Crystal, Space group, Theory, Volume per atom [Å³ per atom], observed
orthorhombic MgZn3F8, Immm, GGA-PBEsol, 11.5, -
VFe2Os, F-43m, r²SCAN, 12.8, -
tetragonal BaZnSbF, P4/nmm, r²SCAN+rVV10, 23.7, "volume = 24.08 Å³/atom (293 K, diffraction)"
cubic ScRu4Si3, Im-3m, r²SCAN, 13.1, -
tetragonal HfSiC2, P-4m2, GGA-PBE, 13.1, -
hexagonal Na3Sb, P63/mmc, GGA-PBE, 30.0, volume = 29.48 Å³/atom (diffraction)
tetragonal UTiPN, P4/nmm, r²SCAN+rVV10, 15.9, -
hcp Sc, P63/mmc, GGA-PBEsol, 23.6, volume = 24.81 Å³/atom (diffraction)